With DFT-PBEsol, we obtain for Pb7Sn3 (space group C2/m) (+1% biaxial strain in the (001) plane) an average volume per atom of 29.3 Å³/atom. Calculations on SnAgLu (space group P-62m, #189) with DFT-r2SCAN yield an average volume per atom of 22.5 Å³/atom. With r2SCAN+rVV10, we obtain for ZrAg3Te4 (space group P-43m, #215) an average volume per atom of 31.7 Å³/atom. With OFR2, we obtain for CrB4 (chromium tetraboride) (space group Pnnm, #58) an average volume per atom of 7.3 Å³/atom. In the lab, CrB4 (Immm) shows a volume of 7.48 Å³/atom (293 K, diffraction). With PET-OMat-S (machine-learned potential), we obtain for Ca2LaS3 (space group P-3m1) an average volume per atom of 24.0 Å³/atom. Calculations on Ti10RbO3N8 (space group R-3m, #166) with r2SCAN+rVV10 yield an average volume per atom of 10.1 Å³/atom. Calculations on IrRu4Ag (space group P3m1) with MACE-MPA-0 (machine-learned potential) yield an average volume per atom of 14.5 Å³/atom. Calculations on NaRhBr6 (space group R-3) with SevenNet-l3i5 (machine-learned potential) yield an average volume per atom of 30.7 Å³/atom. With SevenNet-0 (machine-learned potential), we obtain for HfMgF6 (space group P-31c, #163) an average volume per atom of 14.4 Å³/atom. With DFT-r2SCAN, we obtain for HfZn3 (space group P-3m1) an average volume per atom of 15.9 Å³/atom. Calculations on LiZnPS4 (lithium zinc thiophosphate) (space group I-4, #82) with r2SCAN+rVV10 yield an average volume per atom of 20.9 Å³/atom. In experiments on it, the volume is 20.96 Å³/atom (diffraction). Calculations on ordered Mg0.25Cd0.25Zn0.5Te (space group R3m, #160) with MACE-MPA-0 (machine-learned potential) yield an average volume per atom of 32.7 Å³/atom. With DFT-HSE06, we obtain for Au4Pd6YCa (space group Immm, #71) an average volume per atom of 19.0 Å³/atom. With DFT-r2SCAN, we obtain for As3AlN3Sb (space group Cm, #8) an average volume per atom of 16.9 Å³/atom. With DFT-PBEsol, we obtain for InAuTe2 (space group P-4m2, #115) an average volume per atom of 32.6 Å³/atom. With DFT-r2SCAN, we obtain for Cs2Au3Sn2 (space group P21/c) an average volume per atom of 35.6 Å³/atom. With r2SCAN+rVV10, we obtain for AuRhTe4 (space group C2/m) an average volume per atom of 25.4 Å³/atom. Calculations on VO (vanadium monoxide) (space group Pmmn, #59) with r2SCAN+U yield an average volume per atom of 10.0 Å³/atom. In the lab, VO (Fm-3m) shows a volume of 8.57 Å³/atom (diffraction). Calculations on CoNa2F4 (space group Pbam, #55) with r2SCAN+U yield an average volume per atom of 12.0 Å³/atom. Calculations on GdRbF4 (space group P4/mmm, #123) with DFT-r2SCAN yield an average volume per atom of 16.8 Å³/atom. Calculations on Cu3Hf4Sb (space group I4/mmm, #139) with DFT-r2SCAN yield an average volume per atom of 19.6 Å³/atom. With DFT-HSE06, we obtain for AuHf4C2P (space group P-6m2, #187) an average volume per atom of 15.8 Å³/atom. With MACE-MPA-0 (machine-learned potential), we obtain for Al2InBP4 (space group Cm, #8) an average volume per atom of 19.8 Å³/atom. Calculations on Er2CF2 (space group P-3m1, #164) with DFT-r2SCAN yield an average volume per atom of 14.0 Å³/atom. Calculations on Li3AcSb2 (space group P-3m1) with PET-OMat-S (machine-learned potential) yield an average volume per atom of 24.6 Å³/atom. Calculations on antiperovskite RhFe3N with DFT-r2SCAN yield an average volume per atom of 11.3 Å³/atom. Calculations on La2Sr3As4 (space group R3, #146) with DFT-r2SCAN yield an average volume per atom of 30.3 Å³/atom. With DFT-HSE06, we obtain for Sc3ZnO (space group Pm-3m) an average volume per atom of 16.5 Å³/atom. With DFT-r2SCAN, we obtain for GaIn2Y5 (space group Pbam, #55) an average volume per atom of 27.6 Å³/atom. With SevenNet-0+D3(BJ) (machine-learned potential), we obtain for Cd2BeTe3 (space group P3m1, #156) (ε_biax = -1.2% in the (0001) plane) an average volume per atom of 29.4 Å³/atom. Calculations on CrTlTe2 (space group Fd-3m, #227) with r2SCAN+rVV10 yield an average volume per atom of 27.7 Å³/atom. With PET-OMat-S (machine-learned potential), we obtain for Al3P2As (space group P3m1, #156) an average volume per atom of 21.7 Å³/atom.